First-principles data

Ca2Na (I4/mmm, no. 139) was studied in linear response in PBEsol, where its λ_ep equals 0.10.
Within DFT-r2SCAN, Ba3LuO9Sb2 (Immm, no. 71) (gap: G0W0, wavelength: 285, thickness: 500) is found to have a calculated Kane energy at the minimum direct band gap of 1.85 eV.
Within DFT-r2SCAN, Al2PdSr (Cmcm, no. 63) is found to have a ρ of 4.57 g/cm3, an energy above the convex hull of competing phases of -39 meV per atom, an energy of cohesion of 3.93 eV atom⁻¹ and a DOS at E_F of 0.42 per eV per atom.
HfO8SiZr2 (P-42m, no. 111) (P = 7.5 GPa) was studied in DFT-PBEsol (remark: doubtful), where its hole effective mass (harmonic mean over directions) equals 2.671 m_0.
A nanosheet of MoTe4W was studied in HSE06@PBE, where its calculated direct gap E_g,dir equals 1.675 eV.
Co2Cs4Fe2O9 (P-3, no. 147) was studied in DFT-r2SCAN, where its largest local moment equals 3.33 μ_B, its magnetic polarization J equals 0.00 T and its FM stabilisation energy against the most favourable competing order equals -574 meV per magnetic atom.
As measured, unstrained TeZn (cubic, F-43m) has a band gap of 2.25 eV (300 K). TeZn (F-43m, no. 216) (+1% [111] uniaxial strain) was studied in DFT-PBE, where its calculated energy gap equals 1.07 eV.
Within DFT-HSE06, Ca2HeSi (Fm-3m, no. 225) is found to have a V/N of 23.9 A^3/atom.
Within PBE0, PbSbF5 (Cm) is found to have an energy above the convex hull of competing phases of 44 meV per atom.
Experimentally, unstrained CdF2 (Fm-3m) has a smallest direct gap of 8.4 eV. Within HSE06@PBE, fluorite CdF2 (Fm-3m, no. 225) (under biaxial strain of +1.6% in the (001) plane) is found to have a calculated direct gap E_g,dir of 5.519 eV.
LaIn2 (Imma) was studied in DFT-PBEsol, where its net magnetization equals 0.00 μB/atom.
In experiments on AgMg (Pm-3m), the C11 is 83.8 GPa (single crystal, 300 K, ultrasonic pulse-echo) and the C12 is 56 GPa (B2, single crystal, 298 K). B2 AgMg (Pm-3m, no. 221) was studied in DFT-PBEsol, where its DOS within ~0.2 eV of E_F equals 0.286 states/eV per atom, its mean magnitude of the group velocity on the Fermi surface equals 12.86 10⁵ m/s, its G_Hill equals 30.56 GPa, its E_VRH equals 80.37 GPa, its elastic stiffness constant C11 equals 88.55 GPa and its elastic stiffness constant C12 equals 64.31 GPa.